{"formula": "monoclinic CuWO3F2", "sg": "P21/m", "case": "at p = 16 GPa", "xc": "PBEsol", "volume [Å³ per atom]": 10.9}
{"formula": "orthorhombic SrCaSn", "sg": "Pnma", "observed": "volume 35.12 Å³/atom (diffraction)", "xc": "r2SCAN", "volume [Å³ per atom]": 35.0}
{"formula": "triclinic SiO2", "sg": "P1", "observed": "volume 14.74 Å³/atom (diffraction)", "xc": "r2SCAN", "volume [Å³ per atom]": 17.1}
{"formula": "orthorhombic Ga2AlP3", "sg": "Cmc21", "xc": "GFN1-xTB (tight binding)", "volume [Å³ per atom]": 22.1}
{"formula": "ZnSe", "observed": "volume 22.76 Å³/atom (diffraction)", "xc": "r²SCAN+D3(BJ)-ATM", "volume [Å³ per atom]": 22.5}
{"formula": "orthorhombic YScZr2", "sg": "Amm2", "xc": "r2SCAN", "volume [Å³ per atom]": 25.8}
{"formula": "tetragonal BaAuMg2Si", "sg": "I4mm", "xc": "PBEsol", "volume [Å³ per atom]": 23.8}
{"formula": "tetragonal LaIn2Sb", "sg": "P4/mmm", "xc": "r²SCAN+rVV10", "volume [Å³ per atom]": 27.2}